First-principles data

| compound | space group | case | functional | result | experiment |
|---|---|---|---|---|---|
| tetragonal Sr<sub>3</sub>Pb<sub>2</sub>Mn<sub>5</sub>O<sub>15</sub> | P4/mmm | - | r2SCAN+U | computed least direct gap 0.43 eV | - |
| SrRuSiO5 | C2/c | - | r²SCAN | density 5.02 g/cm³; cohesive energy 5.82 eV/atom | - |
| cubic Y<sub>2</sub>PtAu | Fm-3m | - | GGA-PBEsol | formation energy -1.01 eV per atom | - |
| TlPb4CuTe5 | I-4 | - | HSE | computed band gap 1.04 eV | - |
| monoclinic RuOF<sub>2</sub> | C2/m | - | r2SCAN+rVV10 | computed band gap 0.00 eV | - |
| cubic BaThO<sub>3</sub> | - | - | HSE | formation energy -3.35 eV per atom | - |
| rhombohedral La<sub>2</sub>Al<sub>3</sub>I<sub>12</sub>Br<sub>3</sub> | R32 | - | r²SCAN | density 2.59 g/cm³; energy above competing phases 19 meV/atom; cohesive energy 3.16 eV/atom | - |
| BaW2P2 | Amm2 | - | r²SCAN | density 7.61 g/cm³; energy above competing phases 59 meV/atom; cohesive energy 5.57 eV/atom; states at Fermi level 0.39 per eV per atom | - |
| trigonal Al<sub>3</sub>PAs<sub>2</sub> | P3m1 | - | PET-OMat-S+D3(BJ) (machine-learned potential) | lowest optical phonon at the zone centre (negative if imaginary) 61.10 cm⁻¹; mean lattice thermal conductivity at 300 K 50.10 W/(m K); lattice thermal conductivity across the c axis at 300 K 55.10 W/(m K); lattice thermal conductivity along the c axis at 300 K 40.10 W/(m K); mean lattice thermal conductivity at 300 K with a single isotope of each element 50.10 W/(m K) | - |
| trigonal BaBi<sub>2</sub>O<sub>6</sub> | P-31m | - | r2SCAN+rVV10 | density 6.98 g/cm³; energy above competing phases 8 meV/atom; cohesive energy 4.26 eV/atom | - |
| AuGa2 | Fm-3m | on the lattice of AuAl2 | GGA-PBEsol | resistivity at 300 K 8.8 μΩ cm | unstrained AuGa2 (Fm-3m): resistivity 12.9 μΩ cm (293 K, quoted from Jan and Pearson) |
| Li6O2ClBr | P4/mmm | - | PBEsol+D3(BJ) | lowest optical phonon at the zone centre (negative if imaginary) 124.6 cm⁻¹ | - |